First-principles data

* NaBeH3 (C2/m): DFT-HSE06 calculated Eg (direct) 5.72 eV, crystallographic density Dx 0.95 g/cm^3
* Au5Ag3Se4 (P1): DFT-PBEsol heat of formation -0.01 eV/atom
* MgKAs (P4/nmm): DFT-r2SCAN crystallographic density Dx 2.87 g/cm^3, signed distance to the hull of all other phases (positive above) -123 meV per atom, crystal binding energy relative to isolated atoms 2.66 eV/atom
* MnBr2 (C2/m): r2SCAN+rVV10 calculated energy gap 2.73 eV [experimental value: MnBr2 (P-3m1): band gap 5.1 eV (film, 2 layers, 1.7 K, scanning tunnelling spectroscopy)]
* PdCa3 (Pnma): DFT-r2SCAN crystallographic density Dx 2.99 g/cm^3, signed distance to the hull of all other phases (positive above) 0 meV per atom, crystal binding energy relative to isolated atoms 3.01 eV/atom, total density of states (TDOS) at EF 0.59 per eV per atom
* Sr3Fe4O8Cl2 (R-3): DFT-PBE heat of formation -1.95 eV/atom
* LaH2 (P-3m1): r2SCAN+rVV10 net magnetic moment μ 0.17 μ_B/atom
* MoMnGaC (P63mc): DFT-r2SCAN largest atomic magnetic moment 2.31 μ_B, saturation magnetisation μ_0M_s 0.49 T, absolute value of the spin polarization at EF 57 %, magnetic energy difference ΔE = E_other − EFM (lowest-energy other order) 6 meV per magnetic atom
* ThKSe4 (Pmmm), wavelength: 420, thickness: 10: r2SCAN+rVV10, for the best-conducting or the mean polarisation lowest plasmon energy ħω_p (highest-conductivity or averaged polarization) 4.13 eV, threshold energy for interband transitions to give ε″ = 1 (most conductive or averaged polarisation) 1.47 eV
* alpha-AlLi3H6: DFT-r2SCAN clamped-ion permittivity ε∞ computed with the r2SCAN functional 3.47
* AlCu2Nb (Fm-3m): DFT (LDA) bulk elastic modulus 179 GPa
* PbAs2Se2Te2 (R-3m), 2D form, 2 layers: rVV10 cleaving energy 0.43 J/m2
* InScN2 (R-3m): DFT-PBE electron effective mass m* 0.71 mₑ
* Ba2SiP4 (I-42d): LAK net magnetic moment μ 0.00 μ_B/atom
* PdLaKO4 (P4/nmm): DFT-r2SCAN crystallographic density Dx 5.66 g/cm^3, crystal binding energy relative to isolated atoms 4.78 eV/atom, total density of states (TDOS) at EF 0.14 per eV per atom
* Ru2Mg (Fd-3m), on the lattice of MgCu2: DFT-PBEsol calculated energy gap 0.00 eV
* TeO2 (Ama2): DFT-HSE06 calculated Eg (direct) 4.88 eV [experimental value: TeO2 (alpha-TeO2 (paratellurite), P41212): smallest direct gap 3.79 eV (powder, diffuse reflectance spectroscopy)]
* AlGa2P2Sb (I-4m2): DFT-PBEsol (remark: without LO-TO splitting) top zone-centre optical mode 410 1/cm
* Pt2Li5 (Ibam): r2SCAN+rVV10 crystallographic density Dx 6.97 g/cm^3, signed distance to the hull of all other phases (positive above) 122 meV per atom, crystal binding energy relative to isolated atoms 3.23 eV/atom, total density of states (TDOS) at EF 0.30 per eV per atom
* TaMo2 (Fmmm): rev-vdW-DF2 mean density of states in a window of roughly ±0.2 eV centred on EF 0.516 states/eV per atom, avg. Fermi velocity vF 7.731 10⁵ m/s
* Ta3Ti3P2 (Fmm2): DFT-PBE crystallographic density Dx 9.74 g/cm^3, signed distance to the hull of all other phases (positive above) 9 meV per atom, crystal binding energy relative to isolated atoms 6.66 eV/atom, total density of states (TDOS) at EF 0.92 per eV per atom
* ScSI (Pmmn): rev-vdW-DF2 heat of formation -1.71 eV/atom
* pure-silica chabazite (SiO2): DD-RSH-CAM calculated energy gap 12.06 eV [experimental value: SiO2 (phase not stated): band gap 9.0 eV (300 K)]
* AlB2-type PuB2 (P6/mmm): DFT-PBE largest atomic magnetic moment 3.96 μ_B, saturation magnetisation μ_0M_s 0.00 T, absolute value of the spin polarization at EF 0.0 %, magnetic energy difference ΔE = E_other − EFM (lowest-energy other order) -167 meV per magnetic atom
* CsPbI3 (Cmcm): r2SCAN+rVV10 atomic volume 44.9 Å³/atom [experimental value: CsPbI3 (Pnma): volume 47.46 Å³/atom (295 K, diffraction)]
* MnCuF4 (Cc): DFT-r2SCAN crystallographic density Dx 4.46 g/cm^3, crystal binding energy relative to isolated atoms 4.14 eV/atom, total density of states (TDOS) at EF 0.15 per eV per atom
* CuBeBr3 (C2/m): r2SCAN+rVV10 atomic volume 24.2 Å³/atom
* Al2AgTi (I-4m2): DFT-r2SCAN atomic volume 16.2 Å³/atom
* NbSnS2 (P63/mmc): optB86b-vdW net magnetic moment μ 0.00 μ_B/atom
* hexagonal MgCsCl3: DFT-HSE06 calculated Eg (direct) 6.65 eV [experimental value: band gap 8.5 eV]
* AuAgBaTe2 (Pnma): r2SCAN+rVV10 crystallographic density Dx 7.91 g/cm^3, crystal binding energy relative to isolated atoms 3.71 eV/atom
* PtTa2W (P4/mmm): DFT-PBEsol mean density of states in a window of roughly ±0.2 eV centred on EF 0.773 states/eV per atom, avg. Fermi velocity vF 4.017 10⁵ m/s, Hill shear modulus 86.19 GPa, Young's modulus (Voigt–Reuss–Hill average) 233.2 GPa, second-order elastic constant C11 379.8 GPa, second-order elastic constant C12 169.3 GPa